Calculated properties

Experiment gives In2O3 (Ia-3) a standard entropy of 104.2 J/(mol K) (298.15 K, evaluated compilation). We ran r2SCAN on bixbyite In2O3 in Ia-3 and found that its vibrational entropy (50 K) is 6.0 J/(mol K), its vibrational entropy (100 K) is 24.5 J/(mol K), its vibrational entropy (200 K) is 66.0 J/(mol K), its vibrational entropy (298 K) is 102.0 J/(mol K), its vibrational entropy (600 K) is 179.0 J/(mol K) and its vibrational entropy (1000 K) is 240.0 J/(mol K).
We ran r2SCAN+rVV10 on orthorhombic palladium diselenide (PdSe2) and found that its vibrational entropy (50 K) is 15.3 J/(mol K), its vibrational entropy (100 K) is 40.8 J/(mol K), its vibrational entropy (200 K) is 81.3 J/(mol K), its vibrational entropy (298 K) is 108.6 J/(mol K), its vibrational entropy (600 K) is 159.3 J/(mol K) and its vibrational entropy (1000 K) is 197.4 J/(mol K).
When YbBr2 in Pbca is calculated with r2SCAN+rVV10, the vibrational entropy (50 K) is 27.3 J/(mol K), the vibrational entropy (100 K) is 64.5 J/(mol K), the vibrational entropy (200 K) is 111.6 J/(mol K), the vibrational entropy (298 K) is 140.4 J/(mol K), the vibrational entropy (600 K) is 192.3 J/(mol K) and the vibrational entropy (1000 K) is 230.4 J/(mol K).
When Na6CdCl8 in Fm-3m is calculated with r2SCAN, the vibrational entropy (50 K) is 57 J/(mol K), the vibrational entropy (100 K) is 189 J/(mol K), the vibrational entropy (200 K) is 400 J/(mol K), the vibrational entropy (298 K) is 540 J/(mol K), the vibrational entropy (600 K) is 796 J/(mol K) and the vibrational entropy (1000 K) is 986 J/(mol K).
When K₃Tl₃SnO₈ in R3̄m, No. 166 is calculated with r2SCAN, the vibrational entropy (50 K) is 42 J/(mol K), the vibrational entropy (100 K) is 125 J/(mol K), the vibrational entropy (200 K) is 279 J/(mol K), the vibrational entropy (298 K) is 398 J/(mol K), the vibrational entropy (600 K) is 639 J/(mol K) and the vibrational entropy (1000 K) is 825 J/(mol K).
We ran r2SCAN+rVV10 on Hg₂CdTe₂S in Cmc2₁, No. 36 and found that its vibrational entropy (50 K) is 78.0 J/(mol K), its vibrational entropy (100 K) is 146.4 J/(mol K), its vibrational entropy (200 K) is 236.4 J/(mol K), its vibrational entropy (298 K) is 292.8 J/(mol K), its vibrational entropy (600 K) is 396.0 J/(mol K) and its vibrational entropy (1000 K) is 471.6 J/(mol K).
When BaCu₃O₄ in Cmmm, No. 65 is calculated with r2SCAN, the vibrational entropy (50 K) is 19.2 J/(mol K), the vibrational entropy (100 K) is 60.8 J/(mol K), the vibrational entropy (200 K) is 139.2 J/(mol K), the vibrational entropy (298 K) is 200.8 J/(mol K), the vibrational entropy (600 K) is 326.4 J/(mol K) and the vibrational entropy (1000 K) is 424.8 J/(mol K).
We ran r2SCAN on Lu₁₅ScO₂₄ in C2, No. 5 and found that its vibrational entropy (50 K) is 64 J/(mol K), its vibrational entropy (100 K) is 232 J/(mol K), its vibrational entropy (200 K) is 576 J/(mol K), its vibrational entropy (298 K) is 868 J/(mol K), its vibrational entropy (600 K) is 1484 J/(mol K) and its vibrational entropy (1000 K) is 1976 J/(mol K).